{"formula": "KScHf2O6", "sg": "I-42m, no. 121", "xc": "MACE-MPA-0 (machine-learned potential)", "remark": "without LO-TO splitting", "highest phonon wavenumber at q = 0 (without LO–TO splitting) [cm⁻¹]": 780}
{"formula": "NbMo2", "sg": "I4/mmm", "xc": "r2SCAN", "remark": "without LO-TO splitting", "highest phonon wavenumber at q = 0 (without LO–TO splitting) [cm⁻¹]": 266}
{"formula": "tin(IV) sulfide", "sg": "Pnnm, no. 58", "experimental value": "SnS2 (P-3m1): highest zone-centre phonon 339 cm⁻¹ (single crystal, room-temperature far-infrared reflectivity)", "xc": "r²SCAN+rVV10", "remark": "without LO-TO splitting", "highest phonon wavenumber at q = 0 (without LO–TO splitting) [cm⁻¹]": 365}
{"formula": "MoPt", "sg": "Pmma, no. 51", "xc": "PET-OMAD-S (machine-learned potential)", "remark": "without LO-TO splitting", "highest phonon wavenumber at q = 0 (without LO–TO splitting) [cm⁻¹]": 221}
{"formula": "Ca2PdTiO6", "sg": "P21/c, no. 14", "xc": "r2SCAN", "remark": "without LO-TO splitting", "highest phonon wavenumber at q = 0 (without LO–TO splitting) [cm⁻¹]": 777}
{"formula": "rock-salt tantalum monocarbide", "xc": "PBEsol", "remark": "without LO-TO splitting", "highest phonon wavenumber at q = 0 (without LO–TO splitting) [cm⁻¹]": 563}
{"formula": "YB3O6", "sg": "Pbcn", "xc": "r²SCAN+rVV10", "remark": "without LO-TO splitting", "highest phonon wavenumber at q = 0 (without LO–TO splitting) [cm⁻¹]": 1560}
{"formula": "lead fluorochloride", "sg": "P-62m, no. 189", "xc": "r²SCAN+rVV10", "remark": "without LO-TO splitting", "highest phonon wavenumber at q = 0 (without LO–TO splitting) [cm⁻¹]": 271}
{"formula": "PdCoGeSi", "sg": "Pm, no. 6", "xc": "SevenNet-0 (machine-learned potential)", "remark": "without LO-TO splitting", "highest phonon wavenumber at q = 0 (without LO–TO splitting) [cm⁻¹]": 378}
{"formula": "β-brass (CuZn)", "sg": "Pm-3m, no. 221", "case": "+2% equibiaxial strain in (111), other strain components zero", "xc": "PBEsol", "remark": "without LO-TO splitting", "highest phonon wavenumber at q = 0 (without LO–TO splitting) [cm⁻¹]": 205}
{"formula": "ZrRuN", "sg": "P4/nmm, no. 129", "xc": "SevenNet-l3i5 (machine-learned potential)", "remark": "without LO-TO splitting", "highest phonon wavenumber at q = 0 (without LO–TO splitting) [cm⁻¹]": 715}
{"formula": "titanium nitride fluoride", "sg": "Pmmn, no. 59", "xc": "r²SCAN+rVV10", "remark": "without LO-TO splitting", "highest phonon wavenumber at q = 0 (without LO–TO splitting) [cm⁻¹]": 668}
{"formula": "SrMg2N2", "sg": "P-3m1", "case": "+1.6% uniaxial strain along [11-20]", "xc": "PBEsol", "remark": "without LO-TO splitting", "highest phonon wavenumber at q = 0 (without LO–TO splitting) [cm⁻¹]": 485}
{"formula": "CoAl3", "sg": "P4/mmm, no. 123", "xc": "PET-OMAD-S (machine-learned potential)", "remark": "without LO-TO splitting", "highest phonon wavenumber at q = 0 (without LO–TO splitting) [cm⁻¹]": 311}
{"formula": "Ga2AlNAs2", "sg": "I-4m2, no. 119", "xc": "PET-MAD-S 1.6 (machine-learned potential)", "remark": "without LO-TO splitting", "highest phonon wavenumber at q = 0 (without LO–TO splitting) [cm⁻¹]": 489}
{"formula": "WTaGe2Si2", "sg": "P4/mmm, no. 123", "xc": "r2SCAN", "remark": "without LO-TO splitting", "highest phonon wavenumber at q = 0 (without LO–TO splitting) [cm⁻¹]": 408}
{"formula": "VNb", "sg": "Pm-3m", "xc": "PBEsol", "remark": "without LO-TO splitting", "highest phonon wavenumber at q = 0 (without LO–TO splitting) [cm⁻¹]": 246}
{"formula": "Nb3WAl2C2", "sg": "P3m1", "xc": "PET-MAD-S 1.6 (machine-learned potential)", "remark": "without LO-TO splitting", "highest phonon wavenumber at q = 0 (without LO–TO splitting) [cm⁻¹]": 621}
{"formula": "CaCd2As2", "sg": "P-3m1", "xc": "PBEsol", "remark": "without LO-TO splitting", "highest phonon wavenumber at q = 0 (without LO–TO splitting) [cm⁻¹]": 186}
{"formula": "K3Lu(AsO4)2", "sg": "P-3m1, no. 164", "xc": "r2SCAN", "remark": "without LO-TO splitting", "highest phonon wavenumber at q = 0 (without LO–TO splitting) [cm⁻¹]": 937}
{"formula": "RbYS2", "sg": "R-3m, no. 166", "xc": "PBEsol", "remark": "without LO-TO splitting", "highest phonon wavenumber at q = 0 (without LO–TO splitting) [cm⁻¹]": 269}
{"formula": "CaF2-type platinum dialuminide", "case": "+3% isotropic strain within the (110) plane", "xc": "MEAM (force field)", "remark": "without LO-TO splitting", "highest phonon wavenumber at q = 0 (without LO–TO splitting) [cm⁻¹]": 504}
{"formula": "stishovite (silicon dioxide)", "sg": "P42/mnm, no. 136", "case": "P = 16 GPa", "experimental value": "SiO2 (rutile (stishovite), P42/mnm) at ambient pressure: highest zone-centre phonon 967 cm⁻¹ (Raman scattering)", "xc": "LDA", "remark": "without LO-TO splitting", "highest phonon wavenumber at q = 0 (without LO–TO splitting) [cm⁻¹]": 1006}
{"formula": "TlReO4", "sg": "P21", "xc": "r2SCAN", "remark": "without LO-TO splitting", "highest phonon wavenumber at q = 0 (without LO–TO splitting) [cm⁻¹]": 996}
{"formula": "B3As2Sb", "sg": "I-4m2, no. 119", "xc": "PET-OMAD-S (machine-learned potential)", "remark": "without LO-TO splitting", "highest phonon wavenumber at q = 0 (without LO–TO splitting) [cm⁻¹]": 684}
{"formula": "B2 RhAl", "sg": "Pm-3m", "xc": "PBEsol", "remark": "without LO-TO splitting", "highest phonon wavenumber at q = 0 (without LO–TO splitting) [cm⁻¹]": 290}
{"formula": "B2 potassium chloride", "sg": "Pm-3m, no. 221", "experimental value": "KCl (Fm-3m): highest zone-centre phonon 145.4 cm⁻¹", "xc": "PBE", "remark": "without LO-TO splitting", "highest phonon wavenumber at q = 0 (without LO–TO splitting) [cm⁻¹]": 98}
{"formula": "CsTaB2O6", "sg": "Amm2, no. 38", "xc": "r2SCAN", "remark": "without LO-TO splitting", "highest phonon wavenumber at q = 0 (without LO–TO splitting) [cm⁻¹]": 1380}
{"formula": "AlBP2", "sg": "R3m, no. 160", "case": "+1.6% strain applied along the [0001] axis", "xc": "PBEsol", "remark": "without LO-TO splitting", "highest phonon wavenumber at q = 0 (without LO–TO splitting) [cm⁻¹]": 689}
{"formula": "hcp magnesium metal", "experimental value": "highest zone-centre phonon 7.23 THz (hcp, 290 K, Γ3+ mode, from force-constant fit to measured phonon data)", "xc": "CHGNet 0.3.0 (machine-learned potential)", "remark": "without LO-TO splitting", "highest phonon wavenumber at q = 0 (without LO–TO splitting) [cm⁻¹]": 166}
{"formula": "rock-salt lithium iodide", "case": "+1% strain applied along the [001] axis", "experimental value": "LiI (Fm-3m): highest zone-centre phonon 144 cm⁻¹ (film, far-infrared transmission)", "xc": "PBE", "remark": "without LO-TO splitting", "highest phonon wavenumber at q = 0 (without LO–TO splitting) [cm⁻¹]": 113}
{"formula": "Pb2Si", "sg": "Fm-3m, no. 225", "xc": "PET-OMAD-S (machine-learned potential)", "remark": "without LO-TO splitting", "highest phonon wavenumber at q = 0 (without LO–TO splitting) [cm⁻¹]": 156}